Cr2Ir2Ni (space group C2/m) by r2SCAN with spin–orbit coupling -> MAE density 8.06 MJ/m³, E_MCA 1.6 meV per magnetic atom
Ca2MnGa3 (space group P63/mmc) by r2SCAN with spin–orbit coupling -> MAE density 0.11 MJ/m³, E_MCA 0.083 meV per magnetic atom
Mn2Pt9Al (space group P4/mmm) by r2SCAN with spin–orbit coupling -> MAE density 0.083 MJ/m³, E_MCA 0.046 meV per magnetic atom, spin magnetisation 0.59 T
AlCo4Mn3 (space group I4/mmm) by r2SCAN with spin–orbit coupling -> MAE density -0.13 MJ/m³, E_MCA -0.011 meV per magnetic atom, spin magnetisation 1.54 T
MnPt3 (space group I4/mmm) by r2SCAN with spin–orbit coupling -> MAE density 5.98 MJ/m³, E_MCA 2.2 meV per magnetic atom
C9H4MnN2O4 (space group P2_1/c) by r2SCAN with spin–orbit coupling -> MAE density 0.038 MJ/m³, E_MCA 0.047 meV per magnetic atom
CoSc2Si (space group Amm2) by r2SCAN with spin–orbit coupling -> MAE density 0.14 MJ/m³, E_MCA 0.063 meV per magnetic atom
C22H20Mn2N4O12P2 (space group P-1) by r2SCAN with spin–orbit coupling -> MAE density 0.017 MJ/m³, E_MCA 0.035 meV per magnetic atom
CFe2GaY (space group Cmcm) by r2SCAN with spin–orbit coupling -> MAE density 0.45 MJ/m³, E_MCA 0.10 meV per magnetic atom
CInMn3 (space group Pm-3m) by r2SCAN with spin–orbit coupling -> MAE density -1.52 MJ/m³, E_MCA -0.22 meV per magnetic atom
SrCr2P2 (space group I4/mmm) by r2SCAN with spin–orbit coupling -> MAE density 0.32 MJ/m³, E_MCA 0.094 meV per magnetic atom
FeO8S2Tl (space group R-3) by r2SCAN with spin–orbit coupling -> MAE density 0.058 MJ/m³, E_MCA 0.061 meV per magnetic atom
Cl6KMnPb (space group C2/c) by r2SCAN with spin–orbit coupling -> MAE density 0.28 MJ/m³, E_MCA 0.45 meV per magnetic atom, spin magnetisation 0.18 T
Sc2FeAl3 (space group R-3m) by r2SCAN with spin–orbit coupling -> MAE density -0.24 MJ/m³, E_MCA -0.16 meV per magnetic atom, spin magnetisation 0.33 T
CoSc2Si2 (space group Pbam) by r2SCAN with spin–orbit coupling -> MAE density 0.13 MJ/m³, E_MCA 0.066 meV per magnetic atom
CrIr2Rh3 (space group P2_1/m) by r2SCAN with spin–orbit coupling -> MAE density 1.74 MJ/m³, E_MCA 0.90 meV per magnetic atom, spin magnetisation 0.13 T
F6GaLiMn (space group P-31c) by r2SCAN with spin–orbit coupling -> MAE density -0.16 MJ/m³, E_MCA -0.098 meV per magnetic atom
AsFe5 (space group Cmmm) by r2SCAN with spin–orbit coupling -> MAE density 0.93 MJ/m³, E_MCA 0.086 meV per magnetic atom, κ (magnetic hardness) 0.51, theoretical (BH)_max 893 kJ/m³, spin magnetisation 2.12 T
YMn3Ge2 (space group P63/mmc) by r2SCAN with spin–orbit coupling -> MAE density 0.60 MJ/m³, E_MCA 0.13 meV per magnetic atom, magnetic anisotropy field H_K 4.8 T, κ (magnetic hardness) 2.74, theoretical (BH)_max 20 kJ/m³, spin magnetisation 0.32 T
CMnSr (space group P4/nmm) by r2SCAN with spin–orbit coupling -> MAE density 1.35 MJ/m³, E_MCA 0.46 meV per magnetic atom
FeNi4Y (space group Cmmm) by r2SCAN with spin–orbit coupling -> MAE density 0.39 MJ/m³, E_MCA 0.067 meV per magnetic atom, magnetic anisotropy field H_K 1.6 T, κ (magnetic hardness) 1.11, theoretical (BH)_max 80 kJ/m³, spin magnetisation 0.63 T [experiment: FeNi4Y (alloy, P6/mmm): saturation moment per atom = 0.6667 μB (4 K, magnetometry up to 21 kOe)]
AgMn2InTe4 (space group I-42m) by r2SCAN with spin–orbit coupling -> MAE density -0.12 MJ/m³
NbFeNi2 (space group I4/mmm) by r2SCAN with spin–orbit coupling -> MAE density 0.24 MJ/m³, E_MCA 0.075 meV per magnetic atom, magnetic anisotropy field H_K 1.2 T, κ (magnetic hardness) 1.07, theoretical (BH)_max 52 kJ/m³, spin magnetisation 0.51 T
AsCr2N (space group Pmmn) by r2SCAN with spin–orbit coupling -> MAE density 0.56 MJ/m³, E_MCA 0.086 meV per magnetic atom